PBEsol run on GeSi3 [P3m1], -3% biaxial strain in the (0001) plane finished: V/N = 19.6 A^3/atom
r2SCAN+rVV10 run on Ga2SiF6 [Fm-3m] finished: V/N = 14.2 A^3/atom
r2SCAN+rVV10 run on LiOH·H2O [Cm] finished: V/N = 7.4 A^3/atom [measured: LiH3O2 (C2/m): volume = 7.59 Å³/atom (diffraction)]
GFN1-xTB (tight binding) run on Cu [Fm-3m] finished: V/N = 14.0 A^3/atom [measured: volume = 11.81 Å³/atom (diffraction)]
r2SCAN+U+rVV10 run on Ba2CoO3I [Pmc21] finished: V/N = 21.7 A^3/atom
LDA run on cubic Laves phase LaPt2 finished: V/N = 19.0 A^3/atom [measured: volume = 19.63 Å³/atom (diffraction)]
PBEsol run on CaC2-type BaO2, +1.2% biaxial strain in the (001) plane finished: V/N = 16.3 A^3/atom [measured: unstrained BaO2 (I4/mmm): volume = 16.52 Å³/atom (diffraction)]
PBEsol run on zinc blende ZnSe [F-43m], -1% uniaxial strain along [111] finished: V/N = 22.2 A^3/atom [measured: unstrained ZnSe (F-43m): volume = 22.55 Å³/atom (diffraction)]